Computed values

r2SCAN predicts that La6BiO12 (No. 148) has an E_form of -3.12 eV/atom. LDA gives ZrPt (Cmcm) an E_form of -1.11 eV/atom. In experiments on it, the formation enthalpy is -190 kJ/mol, or -0.99 eV/atom. HSE06 gives Cu2PdAuSn2 (No. 107) ((1,1) superlattice) (remark: doubtful: it includes the strain energy of another functional's geometry) an E_form of -0.23 eV/atom. r2SCAN gives YGaAs2 (P-4m2) an E_form of -0.70 eV/atom. r2SCAN predicts that HfN (P63/mmc) has an E_form of -1.92 eV/atom. Experiment gives HfN (B1, Fm-3m) a formation enthalpy of -88.2 kcal/mol (298 K). r2SCAN+rVV10 predicts that Fr2RuCl6 (No. 225) has an E_form of -1.58 eV/atom. r2SCAN+rVV10 predicts that Y6Bi3SbAs2 (No. 12) has an E_form of -1.39 eV/atom. r2SCAN gives fcc yttrium (No. 225) an E_form of 0.09 eV/atom. PBEsol predicts that V4CAs3 (No. 194) has an E_form of -0.58 eV/atom. vdW-DF2 predicts that chalcopyrite silver aluminum selenide has an E_form of -0.73 eV/atom. r2SCAN gives GeNbO4 (No. 33) (treated as non-magnetic) an E_form of -2.30 eV/atom. PBEsol gives B2 ScZn (No. 221) an E_form of -0.38 eV/atom. Experimentally, it has a formation enthalpy of -83 kJ/mol (298 K, high-temperature direct synthesis calorimetry). mBEEF gives BaLaCoO4 (No. 107) an E_form of -2.63 eV/atom. r2SCAN predicts that AgIn (No. 62) has an E_form of -0.02 eV/atom. r2SCAN predicts that Tl2PaNpO6 (No. 139) has an E_form of -2.75 eV/atom. r2SCAN predicts that MgTi3Zn6 (No. 11) has an E_form of -0.17 eV/atom. AM05 gives CaCdAg4S4 (No. 12) an E_form of -0.47 eV/atom. PBEsol predicts that BaCa3Se4 (No. 65) has an E_form of -2.01 eV/atom. r2SCAN predicts that Sr2Ag12Zn5 (R-3m) has an E_form of -0.13 eV/atom. PBEsol gives Nb4AgAlC2 (No. 187) an E_form of -0.44 eV/atom. r2SCAN gives Cd5ZnS5Te (No. 8) an E_form of -0.68 eV/atom. r2SCAN gives SrNiPaS3 (Cmcm) an E_form of -1.77 eV/atom. r2SCAN-L gives ZnSiPAs (I212121) an E_form of -0.30 eV/atom. PBEsol gives Sr4PbTi3O12 (No. 4) an E_form of -2.87 eV/atom. r2SCAN predicts that Bi3SbAs2 (No. 156) has an E_form of -0.01 eV/atom. r2SCAN gives Ba2Rh2Zn (No. 71) an E_form of -0.32 eV/atom. r2SCAN predicts that ZrTaV2GeSi (No. 6) has an E_form of -0.66 eV/atom. r2SCAN gives CaCoRhP2 (No. 119) an E_form of -0.94 eV/atom. HSE06 predicts that Ta6W5Al (No. 71) has an E_form of -0.13 eV/atom. r2SCAN gives VCr2Rh9 (No. 123) an E_form of -0.23 eV/atom. MACE-MPA-0+D3(BJ) (machine-learned potential) gives Mg2Zn3S4Se (No. 44) an E_form of -1.06 eV/atom. r2SCAN+SOC predicts that LaZnSb (No. 194) (remark: doubtful: it includes the strain energy of another functional's geometry) has an E_form of -0.84 eV/atom.